r2SCAN+D3(BJ) run on CAl4I6O (R3m, rhombohedral) finished: volume = 35 Å³/atom
r2SCAN meta-GGA run on Bi2Cu4Sc3O6 (P-3m1, trigonal) finished: volume = 15 Å³/atom
r2SCAN meta-GGA run on Sr2ZnN2 (I4/mmm) finished: volume = 19 Å³/atom [measured: volume = 19.24 Å³/atom (diffraction)]
r2SCAN+U run on Tl2CoMnCl6 (P-1, triclinic) finished: volume = 24 Å³/atom
PET-OMat-S (machine-learned potential) run on RbSrBi (P4/nmm, tetragonal) finished: volume = 49 Å³/atom
r2SCAN meta-GGA run on Al3CrZr24N32 (Pm-3m, cubic) finished: volume = 12 Å³/atom
r2SCAN meta-GGA run on beryllium phosphorus nitride (I-4, tetragonal) finished: volume = 9 Å³/atom
r2SCAN+U run on BaYCuCoO5 (P4/nmm, tetragonal) finished: volume = 13 Å³/atom
r2SCAN meta-GGA run on Sr2Pd3Ga (P63/mmc) finished: volume = 21 Å³/atom
DFT (PBEsol) run on Sc2PSe (Pmmn, orthorhombic), biaxial ε_∥ = +1.5%, (001) plane finished: volume = 19 Å³/atom
r2SCAN meta-GGA run on Pd2PtGe4 (C2/m) finished: volume = 17 Å³/atom
r2SCAN meta-GGA run on ordered AlP0.4As0.6 (I-4m2, tetragonal), pressure: 1 GPa finished: volume = 22 Å³/atom
r2SCAN+rVV10 run on C12H12Cl2N2Zn (P2_1/m, monoclinic) finished: volume = 11 Å³/atom
DFT (PBEsol) run on AlInN2 (P-4m2), +2% uniaxial strain along [100] finished: volume = 13 Å³/atom
r2SCAN+rVV10 run on SmBe2ScS5 (Cm, monoclinic) finished: volume = 18 Å³/atom
revPBE run on dithallium tritelluride (Cc, monoclinic) finished: volume = 40 Å³/atom [measured: volume = 32.91 Å³/atom (diffraction)]
DFT (PBEsol) run on tetracobalt nitride (Pm-3m, cubic), uniaxial [111] strain of +2% finished: volume = 10 Å³/atom
r2SCAN meta-GGA run on CaHfTeO6 (P312, trigonal) finished: volume = 14 Å³/atom
SevenNet-l3i5 (machine-learned potential) run on Al3GaS3Se3 (R3, rhombohedral) finished: volume = 20 Å³/atom
r2SCAN meta-GGA run on SrCa10Ag3 (Fm-3m, cubic) finished: volume = 38 Å³/atom
r2SCAN+rVV10 run on YSbSe4 (P21/m) finished: volume = 26 Å³/atom
HSE06 hybrid DFT run on TaMn2Ga (P4/mmm, tetragonal) (remark: doubtful) finished: volume = 16 Å³/atom
r2SCAN meta-GGA run on strontium selenogallate (I422, tetragonal) finished: volume = 27 Å³/atom
DFT (PBEsol) run on BaSrSc4S4Se4 (C222, orthorhombic) finished: volume = 28 Å³/atom
DFT (PBEsol) run on Cr5Ga2C3 (R-3m), at 12 GPa finished: volume = 10 Å³/atom
r2SCAN+rVV10 run on Sb2Te2Se (Pnma, orthorhombic) finished: volume = 34 Å³/atom [measured: Sb2Te2Se (R-3m): volume = 30.32 Å³/atom (302 K, diffraction)]
PET-MAD-S 1.6 (machine-learned potential) run on bismuth oxysulfide (Pnnm, orthorhombic), uniaxial [001] strain of +1% finished: volume = 18 Å³/atom
r2SCAN meta-GGA run on Ni6CuGa3 (P21/m) finished: volume = 11 Å³/atom
r2SCAN meta-GGA run on wurtzite magnesium selenide, uniaxial [11-20] strain of -0.75% finished: volume = 26 Å³/atom
r2SCAN meta-GGA run on SrAg (Pnma, orthorhombic) finished: volume = 32 Å³/atom
r2SCAN meta-GGA run on Pd9GaSn2 (P4/mmm, tetragonal) finished: volume = 16 Å³/atom
r2SCAN meta-GGA run on Mg5NiPd2In2 (P4/mbm, tetragonal) finished: volume = 19 Å³/atom